Simulation summary

Al$_{10}$GaInSb$_{2}$As$_{10}$ (#42); r2SCAN; cell volume per atom 24.3 Å^3/atom
MnIn2Zr2S6 (C2/m); r2SCAN; modulus of rigidity 22.6 GPa; Young's modulus (Y) 56.6 GPa; negative ratio of transverse to axial strain 0.25; ρ$_{calc}$ 4.12 g/cc; bulk modulus of elasticity 37.2 GPa; universal elastic anisotropy index 0.65
CrHgIO$_{6}$ (#149); r2SCAN; in-plane (ab) electron effective mass 0.46 mₑ; conduction-band effective mass along c 0.37 mₑ
AlAu$_{8}$Mn$_{2}$ (#12); r2SCAN; cell volume per atom 16.9 Å^3/atom
LuAgS$_{2}$ (#166); PET-OMat-S (machine-learned potential); lowest Γ-point phonon frequency excluding acoustic modes (imaginary reported as negative) 23.75 cm^-1
CdBH$_{5}$ (#15), cell parameters taken from ZnBH$_{5}$; HSE06+BSE; lowest direct exciton binding energy 0.582 eV; 589 nm refractive index with excitonic contributions included 2.138
Ta3Ti3Ir2 (R32); PBEsol+SOC; electronic density of states near the Fermi level (within about 0.2 eV) 0.724 states/eV per atom
Pd$_{3}$P$_{2}$S$_{8}$ (#164); r2SCAN+rVV10; root-mean-square displacement of palladium along the c axis at 298 K 0.114 Å; rms thermal displacement of Pd atoms normal to the c axis at 298 K 0.114 Å; root-mean-square displacement of phosphorus along the c axis at 298 K 0.104 Å; rms thermal displacement of P atoms normal to the c axis at 298 K 0.124 Å; root-mean-square displacement of sulfur along the c axis at 298 K 0.122 Å; rms thermal displacement of S atoms normal to the c axis at 298 K 0.137 Å
wurtz-stannite CdAg$_{2}$SiS$_{4}$, H$_{i}$ defect; r2SCAN with HSE06 band edges; (+1/−1) transition level above the valence band 1.52 eV; (+1/−1) transition level below the conduction band 0.68 eV
Y3CuSnS7 (P63), at 300 K; r2SCAN; κ$_{L}$,a 1.1 W/(m·K); b-direction phonon thermal conductivity k$_{ph}$ 1.1 W/(m·K); lattice thermal conductivity along the c axis 1.4 W/(m·K)
Ge$_{4}$Se$_{3}$S (#2), La$_{Ge}$ defect, 2i site, fractional coordinates 0.24, 0.87, 0.38, growth regime where this defect forms most readily; r2SCAN+rVV10 with HSE06 band edges (remark: further charges may be stable); energy of formation for net charge +1 with the electron chemical potential at the VBM 0.52 eV; energy of formation for net charge 0 with the electron chemical potential at the VBM 1.96 eV
Sc$_{2}$BiSe$_{5}$ (#166); r2SCAN+rVV10; magnetization M 0.00 Bohr magnetons per atom
W3Ir (Pm-3n); r2SCAN; ρ$_{calc}$ 19.88 g/cc; mean nearest-neighbor separation 2.569 Å; cell parameter a 4.990 Å; ⟨d$_{NN}$⟩ (W site, 14-fold coordination) 2.899 Å
orthorhombic CaTiO3 (Pnma); HSE06; ε$_{∞}$ 5.01; n 2.24; optical birefringence 0.008; R (below E$_{g}$) 0.146; α$_{el}$ 7.61 Å³ per formula unit [measured: electronic permittivity 5.7 (single crystal, infrared reflectivity fit), refractive index 2.38 (perovskite, orthorhombic, at 589 nm), size of the birefringence 0.017 (perovskite, at 589 nm)]
Al$_{4}$Ga$_{2}$MnTa (#123); r2SCAN; modulus of rigidity 87 GPa; Young's modulus (Y) 211 GPa
Nb$_{4}$Sr$_{5}$O$_{15}$ (#165); r2SCAN; modulus of rigidity 66 GPa; Young's modulus (Y) 171 GPa
rhombohedral As$_{2}$Te$_{3}$, Ag$_{Te}$ defect (3-fold site), site fraction 1/21; r2SCAN+D3(BJ); cell parameter a 4.058 Å; unit-cell edge length c 28.97 Å; avg. dopant–NN distance (3 neighbors) 2.773 Å; relative variation of the volume per atom -2.056 %
HgCs$_{2}$Rb$_{2}$P$_{2}$ (#166); PET-MAD-S 1.6+D3(BJ) (machine-learned potential); G$_{VRH}$ 7.72 GPa; Hill-averaged Young's modulus 19.81 GPa; stiffness matrix element C11 26.62 GPa; stiffness matrix element C12 12.07 GPa; stiffness matrix element C13 6.00 GPa; stiffness matrix element C33 35.36 GPa
BaIn2O4 (Pnma), at 600 K; r2SCAN; 50% quantile of the κ$_{L}$-weighted phonon frequency distribution for a 100 nm grain size 75 cm^-1; 90% quantile of the κ$_{L}$-weighted phonon frequency distribution for a 100 nm grain size 167 cm^-1
alpha-Hg$_{3}$S$_{2}$Cl$_{2}$ (#199); r2SCAN and r2SCAN+rVV10 (remark: signs depend on the cell's orientation); lattice-mediated part of the Pockels coefficient r$_{41}$ 2.46 pm/V
ScTm$_{2}$Na$_{3}$Te$_{6}$ (#12); r2SCAN+rVV10; nearest-neighbour bond length d(Sc–Te) 2.96 Å; nearest-neighbour bond length d(Tm–Te) 3.03 Å; nearest-neighbour bond length d(Na–Te) 3.17 Å
1T-NiLi$_{2}$O$_{2}$, up-up-down spin configuration; r2SCAN50; largest local magnetic moment (spin contribution) 1.808 Bohr magnetons; relative energy E$_{rel}$ (ferromagnetic start = 0) 7.328 meV per Ni atom
CuPd$_{2}$Si$_{4}$ (#166); r2SCAN; L* (CIELAB colour) 78; redness (a*) 3; yellowness (b*) 2; C* 3
Pd$_{4}$FeV (#65); PBEsol+SOC (remark: doubtful); magnetization M 0.00 Bohr magnetons per atom